In the lab, Sr2TiO4 (I4/mmm) shows an electronic permittivity of 4.5 (powder, infrared reflectivity fit).
Task: estimate the r²SCAN result for monoclinic Sr2TiO4 (P21/c, No. 14).
Answer: optical permittivity ε_opt 3.46, ionic contribution to the dielectric constant 8.59, refractive index 1.86, double refraction 0.052, sub-bandgap reflectance 0.090 and αel 11.7 Å³ per formula unit

Task: estimate the r²SCAN with HSE06 band edges result for the O vacancy (V(O)) in trigonal BaSr2MgSi2O8 (P-3m1, No. 164) (Wyckoff position 6i (0.18, 0.82, 0.68), at the chemical potential limit that most favours the defect) (remark: further charges may be stable).
Answer: E_form at the VBM (q = +2) -5.48 eV, E_form at the VBM (q = +1) -1.86 eV, E_form at the VBM (q = 0) 1.31 eV, E_form at the VBM (q = -1) 7.67 eV and E_form at the VBM (q = -2) 13.95 eV

Task: estimate the r²SCAN result for monoclinic Ca3Ga2Sn4 (C2/m, No. 12) (remark: metallic, and in good metals electrons carry most of the heat).
Answer: bulk/shear modulus ratio 2.42, longitudinal sound velocity vL 3.68 km s⁻¹, transverse sound velocity 1.90 km s⁻¹, Debye sound velocity vD 2.13 km s⁻¹, Debye temperature 211 K and minimum lattice contribution to the thermal conductivity 0.46 W/m-K

Task: estimate the r²SCAN+rVV10 result for trigonal Zr3Te4S2 (P3m1, No. 156).
Answer: 400–700 nm absorption cross section per volume of a sphere in water in the small-particle limit 17 μm²/μm³ and 700–1350 nm absorption cross section per volume of a sphere in water in the small-particle limit 3.9 μm²/μm³

In experiments on HgS (P3121), the band gap is 2.1 eV (red form). In experiments on HgS (P3221), the band gap is 2.0 eV.
Q: What does HSE give for cubic HgS (I-43m, No. 217)?
A: The calculated Eg^dir is 1.18 eV, the calculated Eg (with SOC) is 1.04 eV and the calculated SOC-corrected minimum direct gap is 1.16 eV.

Q: What does r²SCAN+U+rVV10 give for triclinic TiBr3 (P-1, No. 2)?
A: The mean atoms-in-molecules (AIM) charge on Ti is 1.80 e and the mean atoms-in-molecules (AIM) charge on Br is -0.60 e.

Q: What does r²SCAN+rVV10 with HSE06 band edges give for PtAs2(100) grown on SrS2(001)?
A: The CBO (film relative to the substrate) is -2.20 eV.

Task: estimate the HSE result for tetragonal BaSnGeSbAs (P42, No. 77).
Answer: calculated E_gap 0.44 eV